First-principles data

PET-OMAD-S (machine-learned potential) predicts that HfZrTi2Si4 in Pm (+1.5% uniaxial strain along [010]) has an elastic strain energy of 2.091 meV/atom and an applied uniaxial stress (σ > 0 for tension) of 2.797 GPa.
WC gives rock-salt potassium bromide in #225 a hole effective mass (harmonic mean over directions) of 1.293 m_0.
HSE (25% exact exchange in Si, 33% in Ge) predicts that SiGe grown at 700 °C with 28% Ge and Ga doping of 10^19.45 cm⁻³ has an acceptor energy level of 0.0397 eV.
DFT (PBE) predicts that MgCu2-type ZrZn2 has a mean atomic volume of 16.9 Å³/atom. Measurements on ZrZn2 (Fd-3m) find a volume of 16.86 Å³/atom (diffraction).
r2SCAN meta-GGA gives orthorhombic CeRhBi in #62 a density of 10.46 g/cm^3, a formation energy ΔEcp relative to the most competing phases of 23 meV/atom, a cohesive energy of 4.73 eV per atom and an electronic density of states at the Fermi level N(EF) of 1.00 per eV per atom.
DFT (PBEsol) predicts that cubic HfPtSi in #216 (+2.4% (001) biaxial strain) has a mean atomic volume of 18.8 Å³/atom. In the lab, unstrained HfPtSi (Pnma) shows a volume of 15.91 Å³/atom (diffraction).
r²SCAN+rVV10 predicts that hexagonal Sc2Fe3Ga in #194 has an enthalpy of formation of -0.30 eV per atom.
r²SCAN+rVV10 with independent particles and HSE06's gap gives triclinic NiSe6I2 in #2 (gap: HSE06, wavelength: 589, thickness: 500) an IPA optical dielectric constant of 8.58.
DFT (PBEsol) gives Ge2Si in I41/amd (+1% biaxial strain in the (001) plane) an elastic strain energy of 1.878 meV/atom and a ⟨σ∥⟩ (tension positive) of 1.366 GPa.
PBEsol+DMFT at 600 K with a fixed double counting, paramagnetic gives hexagonal MnPtGa in P63/mmc (double counting: fixed, kelvin: 600) a paramagnetic DMFT band gap of 0.0 eV, a largest long-time local moment (z component, paramagnetic DMFT) of 3.7 Bohr magnetons and a highest DMFT-calculated instantaneous local moment along the quantization axis of 3.85 Bohr magnetons.
DD-r²SCANH with spin-orbit coupling predicts that orthorhombic thallium monochloride (TlCl) in #63 has an Eg^dir − Eg (DD-r2SCANH) of 0.04 eV.
isotropic Eliashberg theory in PBEsol predicts that trigonal molybdenum hemicarbide (Mo2C) in #162 has a Tc (isotropic Migdal–Eliashberg) of 10.5 K. Experimentally, Mo2C (phase not stated) has a superconducting temperature of 2.9 K.
HSE06 hybrid DFT gives hexagonal Mn2CrSe3 in #193 a calculated smallest direct gap of 1.05 eV.
r²SCAN+U predicts that trigonal Eu2IF3 in #164 has an energy of the trivalent state relative to the divalent state of 2.88 eV per ion and a volume contraction on going from the divalent to the trivalent state of 4.1 %.
DFT-LDA predicts that the (111) surface of AuSn2 in Fm-3m (7.7 Å film) has a density of states N(E) averaged over approximately EF ± 0.2 eV of 0.448 states/eV per atom.
r2SCAN meta-GGA predicts that gamma-silver sulfoiodide has a highest electromechanical coupling k² of a plate in the thickness-longitudinal mode of 1.1 %, a maximum longitudinal piezoelectric strain coefficient d of 11.1 pC/N, a maximum longitudinal piezoelectric stress coefficient of 0.30 C m⁻², a max. g33 over all orientations of 85.3 mV m/N, a hydrostatic piezoelectric charge coefficient of 4.0 pC/N and a maximum shear piezoelectric coefficient over all crystal orientations of 22.2 pC/N.